## SiH12C4N2F6 (C2/c, Z = 4, 293 K, diffraction)
Experimental results
volume of the conventional unit cell: 886.1 Å³

## H7C3N2 (C2/c, Z = 8, 120 K, diffraction)
Experimental results
volume of the conventional unit cell: 839.7 Å³

## PuFe2 (MgCu2 type, Fd-3m, Z = 8)
Experimental results
volume of the conventional unit cell: 371.5 Å³

## AgCd (β, CsCl type, Pm-3m, 2 atoms per cell)
Experimental results
volume of the conventional unit cell: 36.99 Å³

## K2Te (Fm-3m, 12 atoms per cell, diffraction)
Experimental results
volume of the conventional unit cell: 558.1 Å³

## KTbGeS4 (P21, Z = 2, 298 K, diffraction)
Experimental results
volume of the conventional unit cell: 352.7 Å³

## LiPd2Pb (cubic, Fm-3m, Z = 4, X-ray diffraction)
Experimental results
volume of the conventional unit cell: 259.7 Å³

## ScPO4 (xenotime (zircon-type) tetragonal, I41/amd, 24 atoms per cell, 300 K, powder XRD)
Experimental results
volume of the conventional unit cell: 250 Å³

## EuCd2As2 (trigonal P-3m1, P-3m1, 5 atoms per cell, powder XRD)
Experimental results
volume of the conventional unit cell: 125.2 Å³

## NdNi2Sn2 (I4/mmm, 10 atoms per cell, diffraction)
Experimental results
volume of the conventional unit cell: 196.9 Å³

## Ca2CrN3 (P-1, 12 atoms per cell, 173 K, diffraction)
Experimental results
volume of the conventional unit cell: 165.4 Å³

## ThFe2Ge2 (ThCr2Si2 type, I4/mmm, 10 atoms per cell)
Experimental results
volume of the conventional unit cell: 171.7 Å³

## B5H8C2 (C2/c, 120 atoms per cell, 173 K, diffraction)
Experimental results
volume of the conventional unit cell: 1067 Å³

## TiBr4 (Pa-3, 40 atoms per cell, diffraction)
Experimental results
volume of the conventional unit cell: 1427 Å³

## CO (CO type, P213, 8 atoms per cell)
Experimental results
volume of the conventional unit cell: 178.5 Å³

## CsNpCuS3 (Cmcm, 24 atoms per cell, 100 K, diffraction)
Experimental results
volume of the conventional unit cell: 613.3 Å³

## BaMg2V2O8 (I41/acd, 104 atoms per cell, diffraction)
Experimental results
volume of the conventional unit cell: 1306 Å³

## Mn2O3 (β, cI80, Ia-3, 80 atoms per cell)
Experimental results
volume of the conventional unit cell: 833.2 Å³

## Cs2P3Se6 (P21/c, 44 atoms per cell, 100 K, diffraction)
Experimental results
volume of the conventional unit cell: 1386 Å³

## NiAs (niccolite, P63/mmc, 4 atoms per cell, 298 K, X-ray diffraction)
Experimental results
volume of the conventional unit cell: 57.07 Å³

## FeSe (tetragonal PbO-type, P4/nmm, Z = 2)
Experimental results
volume of the conventional unit cell: 78.78 Å³

## Au (Fm-3m, 4 atoms per cell, diffraction)
Experimental results
volume of the conventional unit cell: 67.83 Å³

## GdRh3C (cubic perovskite, Pm-3m, 5 atoms per cell, powder XRD)
Experimental results
volume of the conventional unit cell: 71.37 Å³

## FeSb2 (Pnn2, Z = 2, diffraction)
Experimental results
volume of the conventional unit cell: 121.9 Å³